Simulation summary

TaNi3 (Pm-3m) / PBEsol / compression modulus: 238 GPa
MgZrTiO5 (C2/m) / rigid-ion Morse (force field) / compression modulus: 161 GPa
ErCrO$_4$ (I4$_1$22) / r2SCAN+U / compression modulus: 148 GPa
ilmenite-type MgTiO$_3$ / rVV10, under hydrostatic pressure / compression modulus: 162 GPa; vs experiment: bulk modulus = 161 GPa (single crystal, high-pressure single-crystal X-ray diffraction)
Ca$_2$PtAu (P4/mmm) / HSE06 / compression modulus: 58 GPa
ZnSe$_2$O$_5$ (C2/c) / r2SCAN / compression modulus: 52 GPa
CuZn2AlSe4 (Pmn21) / r2SCAN / compression modulus: 68 GPa
ZrCuAgZn (F-43m) / r2SCAN / compression modulus: 127 GPa
In$_2$S$_3$ (Cc) / r2SCAN+rVV10 / compression modulus: 29 GPa; vs experiment: In2S3 (I41/amd): bulk modulus = 57 GPa (powder, 300 K, synchrotron X-ray diffraction in a diamond anvil cell)
NiAlIO$_6$ (P4$_2$nm) / r2SCAN / compression modulus: 201 GPa
BaYMn$_2$O$_6$ (P4/mmm) / MACE-MPA-0 (machine-learned potential) / compression modulus: 157 GPa
Rb$_3$ZnH$_5$ (I4/mcm) / r2SCAN / compression modulus: 16 GPa